Computed values

| formula | space group | case | method | result | expt. |
|---|---|---|---|---|---|
| RaPdHg | P6₃/mmc | - | PBE | magnetization M 0.00 μB/atom | - |
| CsNaHfSe₃ | Cmcm | - | r²SCAN+rVV10 | D_calc 4.98 g/cm³; E_coh per atom 4.32 eV atom⁻¹ | - |
| LiY(CN₂)₂ | Pbcn | - | HSE06 | calculated E_gap 4.68 eV | - |
| orthorhombic tin selenide | Pnma | two-dimensional structure, 1 layer | LDA | calculated smallest direct gap 0.897 eV | bulk SnSe (orthorhombic layered Pmcn, Pnma): smallest direct gap = 1.05 eV (300 K, polarised white-light reflection/transmission) |
| TaNb₂ | Fd3̄m | - | WC | lowest optical phonon frequency at Γ (imaginary shown as negative) 128.5 cm-1 | - |
| Ni6SiSe2 | I4mm | - | r2SCAN | D_calc 7.77 g/cm³; energy relative to the most stable decomposition products 51 meV per atom; E_coh per atom 4.51 eV atom⁻¹; total density of states (TDOS) at EF 0.47 per eV per atom | - |
| lithium orthothiostannate (Li₄SnS₄) | I222 | - | r2SCAN | magnetization M 0.00 μB/atom | - |
| LiFe₂TiO₆ | P1 | - | r²SCAN+U | maximum local magnetic moment 3.89 μ_B; μ_0M_s 0.12 T; ferromagnetic stabilization energy relative to the lowest competing magnetic order -93 meV per magnetic atom | - |
| KBiTi₂O₆ | Pmm2 | - | r²SCAN+U | magnetization M 0.00 μB/atom | - |
| Zr₂AuH₂ | I4/mmm | - | r2SCAN | formation energy per atom -0.57 eV atom⁻¹ | - |
| TlNiTiTe₃ | P2₁/m | - | r2SCAN | mean Te 3d5/2 core-level shift due to screening 0.40 eV | - |
| Ca2RuO3I | Cmcm | u: 4.8, double counting: following, kelvin: 600 | PBEsol+DMFT at 600 K with U = 4.8 eV, paramagnetic | DMFT spectral gap in the paramagnetic state 0.4 eV; largest long-time local moment (z component, paramagnetic DMFT) 0.9 μ_B; largest unscreened (instantaneous) local moment along one axis within DMFT 1.41 μ_B | - |
| MgCuAs | Pnma | - | HSEsol | magnetization M 0.00 μB/atom | - |
| PbSmO(BO₃) | Amm2 | - | PBEsol | D_calc 7.28 g/cm³ | - |
| Si₂N₂IBr | C2 | - | r²SCAN+rVV10 | maximum zone-center phonon frequency without the nonanalytic correction 959 cm-1; Raman shift of the strongest line from 120 to 400 cm⁻¹ 171 cm-1; Raman scattering efficiency of the strongest peak in the 120–400 cm⁻¹ range 347.2 10⁻⁹ per cm and steradian; Raman efficiency summed over all non-longitudinal modes between 120 and 400 cm⁻¹ 682.7 10⁻⁹ per cm and steradian; area of the most intense Raman band in the 120–400 cm⁻¹ range as a percentage of the full-spectrum area 29 % | - |
| EuGaGe | P6₃/mmc | - | r2SCAN | rigidity modulus 43 GPa; Young's modulus of elasticity 103 GPa | - |
| RbBiAl2O6 | C2/m | - | r²SCAN+rVV10 | V/N 15.6 A^3/atom | - |
| RbBaTaSe₄ | P2₁/m | - | PBE | V/N 36.5 A^3/atom | - |
| NbMo₃ | Immm | - | r2SCAN | D_calc 9.78 g/cm³; energy relative to the most stable decomposition products 2 meV per atom; E_coh per atom 5.92 eV atom⁻¹; total density of states (TDOS) at EF 0.48 per eV per atom | - |
| Ra3Ho4O9 | R-3c | no spin | r2SCAN | D_calc 8.95 g/cm³ | - |
| LaAlNb₂O₈ | P3̄m1 | - | r2SCAN | D_calc 4.44 g/cm³; energy relative to the most stable decomposition products 164 meV per atom; E_coh per atom 6.69 eV atom⁻¹ | - |
| CaBeSiO₄ | Cc | - | r2SCAN | calculated minimum direct band gap 5.74 eV | - |
| CaN | C2/m | - | r²SCAN+rVV10 | calculated minimum direct band gap 0.59 eV | - |
| layered LiRhO2 | R-3m | +0.8% uniaxial strain along [11-20] | PET-OMat-S (machine-learned potential) | V/N 9.7 A^3/atom | - |